Calculated properties

With r2SCAN+rVV10 shifted to the HSE06 gap, we obtain for C6H24Cl6N3Sb (P-1, no. 2) a threshold energy for direct absorption of 1 per micrometer of 4.71 eV, a calculated absorption onset relative to the band gap of 0.11 eV, a threshold energy for direct absorption of 10 per micrometer of 4.76 eV, an absorption coefficient at 589 nm from direct transitions of 0.00 per μm and a theoretical maximum power conversion efficiency of a 0.5 μm thick solar cell from direct absorption of 0.0 %.
With r2SCAN, we obtain for intermetallic Mg6Ag2Ga (P-3m1, no. 164) a density of states N(E) averaged over approximately EF ± 0.2 eV of 0.274 states/eV per atom.
Calculations on a self-trapped hole in CdSiP2 (I-42d) with r2SCAN (remark: no self-trapped carrier was found) yield an E_trap of 0.00 eV.
Calculations on ordered TaAs1.5P0.5 (C2/m, no. 12) with r2SCAN yield a density of states N(E) averaged over approximately EF ± 0.4 eV of 0.118 states/eV per atom.
Calculations on magnesium nickel titanium oxide (MgNiTi2O6) (R3, no. 146) with r2SCAN+U yield a maximum spin moment within an atomic sphere of 1.69 μ_B.
With PBEsol, we obtain for intermetallic Mn2FePb (P4/mmm, no. 123) a cell volume per atom of 15 A^3/atom.
With HSE06, we obtain for RbBa4Sb3O (I4/mcm) a high-frequency dielectric constant ε∞ of 6.73, a n of 2.59, a birefringence of 0.036, a normal-incidence reflectivity from ε∞ of 0.197 and an optical polarizability of 51.7 Å³ per formula unit.
With r2SCAN+rVV10, we obtain for the (100) surface of Ag8CrSn3Te4S8 (Fmm2) (remark: perhaps lowered by a distortion) a surface energy of 0.6 J m⁻².
Calculations on lonsdaleite Ge (-1.5% [1-100] uniaxial strain) with PBEsol yield a calculated bandgap energy of 0.0 eV.
With r2SCAN, we obtain for intermetallic Ta4W (I4/m, no. 87) an electric field gradient Vzz at Ta of -3.44 ×10²¹ V/m², an EFG asymmetry parameter η at the Ta site of 0.70, an abs(CQ) for Ta of 264 MHz, a position of the highest-frequency peak in the tantalum NQR spectrum of 53.6 MHz, an electric field gradient Vzz at W of -4.00 ×10²¹ V/m² and an EFG asymmetry parameter η at the W site of 0.00.
With PBEsol, we obtain for lithium scandium tungsten silicide (Li3Sc5W12Si16) (P1, no. 1) a rigidity modulus of 104 GPa and a Young's modulus (Y) of 262 GPa.
Calculations on RhGeTe3 (R-3, no. 148) with r2SCAN+rVV10 yield an average electron effective mass of 0.31 m_0.
With r2SCAN with HSE06 band edges, we obtain for V(Sr) in SrTiSiO5 (C2/c, no. 15) (in the growth regime where the defect forms most readily) (remark: further charges may be stable) a formation energy for EF in the middle of the band gap of 1.92 eV.
With HSE06+BSE, we obtain for t-LaVO4 (remark: doubtful) a lowest direct exciton binding energy of 1.071 eV, a lowest optically allowed excitonic transition energy of 3.955 eV and a real part of the complex refractive index at 589 nm with excitonic effects of 2.113.
Experiment gives K3Cr(O2)4 (I-42m) a volume of 14.14 Å³/atom (173 K, diffraction). With r2SCAN, we obtain for K3Cr(O2)4 (I-42m, no. 121) a cell volume per atom of 14 A^3/atom.
Calculations on AgPu(PO4)2 (P-1, no. 2) with r2SCAN+U yield an Ag 4d electron count per atom (filled states) of 9.4, a mean energy of the filled silver 4d states measured from the valence band edge of -2.91 eV, a Pu 6d electron count per atom (filled states) of 1.3, a mean energy of the filled plutonium 6d states measured from the valence band edge of -4.41 eV, a Pu 5f electron count per atom (filled states) of 4.7 and a mean energy of the filled plutonium 5f states measured from the valence band edge of -1.75 eV.
Calculations on Au2BrI (P42cm) with r2SCAN+D3(BJ) yield a softest optical mode frequency at q = 0 (negative if unstable) of 19.37 1/cm.
When MoS2 (P63/mmc) is measured, the highest zone-centre phonon is 470 cm⁻¹ (300 K, infrared reflectivity). Calculations on molybdenum sulfide (MoS2) (P63/mmc, no. 194) with r2SCAN+rVV10 (remark: has imaginary modes; without LO-TO splitting) yield an ω_max(Γ) of 474 1/cm.
With r2SCAN, we obtain for yttrium palladium sulfide (Y6Pd2S) (P21/c, no. 14) a magnetization of 0.074 T and a P(EF) of 7 %.
With r2SCAN+rVV10, we obtain for Aem2 Bi2TeO5 (100) with a Cmcm YSi (001) overlayer (remark: this method failed a lab check: work of separation) a work of separation per unit area of 1.26 J m⁻².
With r2SCAN with spin–orbit coupling, we obtain for holes in Ba2MgC6O6N6 (R-3) (remark: The holes are so heavy that they may hop rather than move in bands, which the calculation assumes) a (PF/τ)_max (300 K) of 9.7 ×10¹⁰ W/(m K² s), a (PF/τ)_max (600 K) of 12 ×10¹⁰ W/(m K² s) and a (PF/τ)_max (900 K) of 13 ×10¹⁰ W/(m K² s).
With HSE06, we obtain for Se(In) in amorphous In2O3 (avg. over sites) (remark: this method failed its lab check; a learned potential made the glass) a (3+/2+) thermodynamic transition level above the valence band edge of 1.55 eV, a (3+/2+) thermodynamic transition level below the conduction band edge of 0.57 eV, a (2+/+) thermodynamic transition level above the valence band edge of 0.47 eV, a (2+/+) thermodynamic transition level below the conduction band edge of 1.65 eV, a (3+/+) thermodynamic transition level above the valence band edge of 1.01 eV and a (3+/+) thermodynamic transition level below the conduction band edge of 1.11 eV.
With MACE-MPA-0 (machine-learned potential), we obtain for ordered Ga0.25Al0.75P0.75As0.25 (R3m, no. 160) (lattice parameters set to GaAl3P3Sb values) a GH of 42.94 GPa, a Young's modulus E in the Hill approximation of 107.1 GPa, an elastic modulus C11 of 134.3 GPa, an elastic modulus C12 of 42.11 GPa, an elastic modulus C13 of 34.72 GPa and an elastic modulus C33 of 143.2 GPa.
With vdW-DF2, we obtain for intermetallic Fe2Co (Cmmm, no. 65) a heat of formation of -0.1 eV/atom.